Simulation summary

YPd6Al (P4/mmm, #123); DFT (r2SCAN); Drude plasma frequency: 3.86 eV; root-mean-square Fermi velocity: 3.96 ×10⁵ m/s; ρ·λ: 15.6 ×10⁻¹⁶ Ω m²; lowest plasma frequency ω_p: 3.78 eV; largest principal plasma frequency: 4.01 eV; resistivity × MFP along the best axis: 13.2 ×10⁻¹⁶ Ω m²
La5YAg4 (P4/mmm); DFT (r2SCAN); Drude plasma frequency: 3.26 eV; root-mean-square Fermi velocity: 3.57 ×10⁵ m/s; ρ·λ: 18.8 ×10⁻¹⁶ Ω m²; lowest plasma frequency ω_p: 1.32 eV; largest principal plasma frequency: 3.88 eV; resistivity × MFP along the best axis: 13.6 ×10⁻¹⁶ Ω m²
A15 Nb3Ge; DFT (r2SCAN); Drude plasma frequency: 3.78 eV; root-mean-square Fermi velocity: 2.58 ×10⁵ m/s; ρ·λ: 10.0 ×10⁻¹⁶ Ω m²; degree of transport spin polarisation: -30 %; vs experimental value: Nb3Ge (Pm-3n): plasma energy 4 eV (by far-infrared transmission, on a film)
Rb2MnAlSe4 (Fddd); r2SCAN+rVV10; Drude plasma frequency: 0.92 eV; root-mean-square Fermi velocity: 1.87 ×10⁵ m/s; ρ·λ: 126 ×10⁻¹⁶ Ω m²; lowest plasma frequency ω_p: 0.79 eV; largest principal plasma frequency: 1.03 eV; resistivity × MFP along the best axis: 94.8 ×10⁻¹⁶ Ω m²
Sc2CoSn2 (Ibam, #72); DFT (r2SCAN); Drude plasma frequency: 1.95 eV; root-mean-square Fermi velocity: 2.52 ×10⁵ m/s; ρ·λ: 35.2 ×10⁻¹⁶ Ω m²; lowest plasma frequency ω_p: 1.61 eV; largest principal plasma frequency: 2.10 eV; resistivity × MFP along the best axis: 30.9 ×10⁻¹⁶ Ω m²
CaIrAl (Pbcm, #57); DFT (r2SCAN); Drude plasma frequency: 3.19 eV; root-mean-square Fermi velocity: 4.60 ×10⁵ m/s; ρ·λ: 23.6 ×10⁻¹⁶ Ω m²; lowest plasma frequency ω_p: 1.87 eV; largest principal plasma frequency: 3.95 eV; resistivity × MFP along the best axis: 16.8 ×10⁻¹⁶ Ω m²
Pt5Zn (Cmmm, #65); DFT (r2SCAN); Drude plasma frequency: 4.89 eV; root-mean-square Fermi velocity: 4.20 ×10⁵ m/s; ρ·λ: 9.89 ×10⁻¹⁶ Ω m²; lowest plasma frequency ω_p: 4.03 eV; largest principal plasma frequency: 5.47 eV; resistivity × MFP along the best axis: 7.79 ×10⁻¹⁶ Ω m²
KSbO3-type La3Ir3O11; DFT (r2SCAN); Drude plasma frequency: 0.61 eV; root-mean-square Fermi velocity: 0.91 ×10⁵ m/s; ρ·λ: 131 ×10⁻¹⁶ Ω m²; degree of transport spin polarisation: 60 %